DFT results

We ran r²SCAN on tetragonal TiV5Ga2 (P-4m2, no. 115) and found that its μ0M is 0.15 T and its spin polarization at the Fermi level is -13 %.
We ran r²SCAN+rVV10 and r²SCAN on ZnGa2Te2Se2 (C2) (remark: signs depend on the cell's orientation) and found that its piezoelectric charge constant (d14) is 0.9 pC/N, its piezoelectric charge constant (d16) is -3.4 pC/N, its piezoelectric charge constant (d21) is -0.4 pC/N, its piezoelectric charge constant (d22) is -0.9 pC/N, its piezoelectric charge constant (d23) is 1.6 pC/N and its piezoelectric charge constant (d25) is 1.1 pC/N.
We ran HSE06 on tetragonal ZrIn2Ga (I4/mmm, no. 139) and found that its c13 is 42.55 GPa, its c33 is 173.1 GPa, its c44 is 67.42 GPa, its Hill-averaged Poisson ratio is 0.216, its longitudinal wave velocity of the polycrystalline aggregate is 4.787 km s⁻¹ and its isotropic aggregate VS is 2.882 km s⁻¹.
When WGa9 (P4/nmm) is calculated with r²SCAN, the net magnetization is 0.00 Bohr magnetons per atom.
When cubic VCo2Zn (Fm-3m, no. 225) is calculated with r²SCAN, the ΔHf is -0.13 eV atom⁻¹.
We ran HSE06 + SOC on free carriers (electrons) in triclinic GaS2 (P-1, no. 2) and found that its thermoelectric power (TEP) at 300 K with doping of 1e+18 per cubic centimetre is -443 μV/K, its thermoelectric power (TEP) at 300 K with doping of 1e+19 per cubic centimetre is -254 μV/K, its thermoelectric power (TEP) at 300 K with doping of 1e+20 per cubic centimetre is -124 μV/K and its thermoelectric power (TEP) at 300 K with doping of 1e+21 per cubic centimetre is -38 μV/K.
When Ta3Ni4 (I4/mmm) is calculated with r²SCAN, the lattice constant a is 3.143 angstrom, the c lattice constant is 19.38 angstrom, the density is 13.49 g/cm3, the average nearest-neighbor distance is 2.574 angstrom, the shortest bond length from Ta to its first coordination sphere is 2.574 angstrom and the d_max from Ta to its first coordination shell is 3.144 angstrom.
We ran r²SCAN on tetragonal Ag9In2Bi (P4/mmm, no. 123) and found that its average volume of silver atoms by Bader partitioning is 18.6 Å³, its average volume of indium atoms by Bader partitioning is 18.5 Å³ and its average volume of bismuth atoms by Bader partitioning is 24.2 Å³.
When monoclinic Mg2Mo3O8 (C2/m, no. 12) is calculated with r²SCAN, the volume is 10.9 A^3/atom. Measurements on Mg2Mo3O8 (P63mc) find a volume of 10.93 Å³/atom (293 K, diffraction).
When monoclinic AgPdO2 (P2/m, no. 10) is calculated with r²SCAN + SOC (remark: The undoped crystal's own electrons and holes change the coefficient by 10 μV/K or more up to 10¹⁸ per cm³ at 300 K, up to 10²⁰ at 600 K and up to 10²¹ at 900 K, and the second set's often at heavier doping and lower temperature too. Those values, of which some even have their sign reversed, hang on the gap, and on giving electrons and holes the same relaxation time. r2SCAN usually makes a gap too narrow. HSE06 gives these bands a gap of 1.23 eV), the intrinsic thermopower along the most conductive direction at 300 K is -209 μV/K, the intrinsic thermopower along the most conductive direction at 600 K is -148 μV/K, the intrinsic thermopower along the most conductive direction at 900 K is -135 μV/K, the S (undoped, second-best conducting axis, 300 K) is -256 μV/K, the S (undoped, second-best conducting axis, 600 K) is -164 μV/K and the S (undoped, second-best conducting axis, 900 K) is -151 μV/K.
We ran HSE06 on the Ge-N pair (Ge_Al–N_i) in AlN (remark: shallow levels aren't counted) and found that its highest stable q is 2 e.
When rhombohedral BaGdO3 (R-3c, no. 167) is calculated with HSE06, the theoretical Eg (one spin channel) is 6.97 eV.